Calculated properties

## CsInSe2 [I-4m2], on the lattice of CsInTe2
MACE-MPA-0 (machine-learned potential) results
lowest optical phonon frequency at Γ (imaginary shown as negative): 24.88 1/cm

## Ca2Rh2Si [C2/c]
r²SCAN results
unscreened Drude plasma frequency ħω_p: 2.81 eV
minimum unscreened plasma energy over polarizations: 1.72 eV
position of the lowest plasmon resonance: 11.40 eV
solar absorptance αs (opaque): 47 %
visible light transmission (VLT) through a 10 nm film: 28 %
width of the photon-energy range with hyperbolic dispersion: 0.00 eV

## body-centered cubic Pd
TPSS results
volume: 15.0 Å^3/atom
observed: Pd (Fm-3m): volume 14.71 Å³/atom (diffraction)

## Cs2GeCl6 [Fm-3m], (331) surface, top layer 2 Cl, then CsCl, from the bulk band edges
HSE results
surface electron affinity (EA): 4.42 eV